{"formula": "tetragonal BaTeO3", "sg": "P4_1", "case": "temperature: 300", "xc": "Boltzmann equation in r2SCAN", "mean phonon Γ/ω at 300 K (r2SCAN BTE) [%]": 21.93}
{"formula": "orthorhombic Zn2GaO2N (010)", "sg": "Cmc2_1", "case": "against: water", "xc": "r2SCAN+rVV10", "surface semilocal ionization energy [eV]": 6.09, "surface χ (semilocal DFT) [eV]": 4.69}
{"formula": "cubic EuF2", "sg": "Fm-3m", "xc": "r2SCAN+rVV10", "Γ-point TO mode frequency [cm-1]": 195, "experiment": "zone-centre TO phonon = 194 cm⁻¹ (fluorite, 298 K)"}
{"formula": "rhombohedral YSbO3", "sg": "R3m", "case": "in the unit cell of InSbO3", "xc": "HSE06", "calculated minimum vertical band gap [eV]": 4.760}
{"formula": "tetragonal Ba2Pd3Ga4Ge", "sg": "P-4m2", "xc": "r2SCAN", "L* value": 84, "CIELAB a* (+ red, − green)": -2, "CIELAB b*": 12, "CIELAB chroma": 12}
{"formula": "monoclinic ZrNbSe4", "sg": "C2/m", "xc": "r2SCAN+rVV10", "ρλ along the worst axis [×10⁻¹⁶ Ω m²]": 157}
{"formula": "cubic perovskite SrCoO3", "sg": "Pm-3m", "xc": "r2SCAN", "largest site-resolved magnetic moment [μB]": 2.28, "saturation magnetization [T]": 0.64, "abs(P(EF)) [%]": 62, "ferromagnetic stabilization energy relative to the lowest competing magnetic order [meV per magnetic atom]": 35, "experiment": "ordered moment = 2.1 μB (cubic perovskite, polycrystal, for Co, electrochemical synthesis), net moment = 0.5 μB/atom (on a bulk sample)"}
{"formula": "trigonal SrCa2P2", "sg": "P-3m1", "case": "missing P atom, at the chemical potential limit most favorable to the defect", "xc": "r2SCAN+rVV10 with HSE06 band edges", "remark": "further charges may be stable", "formation energy ΔEf with the Fermi level at the center of the bandgap [eV]": 0.10}